1. Cl12Li2Mn3V2 (C2/m): GGA-PBE computed minimum direct band gap 0.91 eV
2. VTaSi2 (P-6m2): GGA-PBEsol (remark: without LO-TO splitting) highest phonon wavenumber at q = 0 (without LO–TO splitting) 502 1/cm
3. PtSbY (F-43m): r2SCAN meta-GGA computed minimum direct band gap 0.46 eV [measured: band gap = 0.16 eV (high-temperature resistivity)]
4. Ba2Ni3N2 (Cmce): r2SCAN+rVV10 site magnetic moment (max.) 0.39 μ_B, saturation magnetization 0.11 T, abs((N_↑ − N_↓)/(N_↑ + N_↓)) at EF 2 %, min(E_non-FM) − EFM 0.0 meV per magnetic atom
5. MgP2O6 (I4122): GGA-PBE cell volume per atom 29 Å³ per atom
6. Li2MnO4Si (I-42m): r2SCAN meta-GGA modulus of rigidity 50 GPa, Young's modulus 129 GPa
7. Co4F15 (P1): r2SCAN+U site magnetic moment (max.) 3.09 μ_B, saturation magnetization 0.21 T, min(E_non-FM) − EFM -21 meV per magnetic atom
8. Ti2SnN (R-3m): r2SCAN meta-GGA net spin moment 0.0 μB/atom
9. CdO3Zr (R3c): r2SCAN+rVV10 E_form -2.8 eV per atom
10. Sr2SeS (P4/mmm): r2SCANh (remark: doubtful: it includes the strain energy of another functional's geometry) ΔE_mix vs. Fm-3m SrS and Fm-3m SrSe 14.25 meV per atom
11. magnesite (CMgO3), +0.5% equibiaxial strain in (0001): PBE+D4 cell volume per atom 10 Å³ per atom [measured: unstrained CMgO3 (R-3c): volume = 9.32 Å³/atom (diffraction)]
12. CmBO3 (P212121): r2SCAN+rVV10 calculated density 9.34 g cm⁻³, cohesive energy per atom 6.98 eV per atom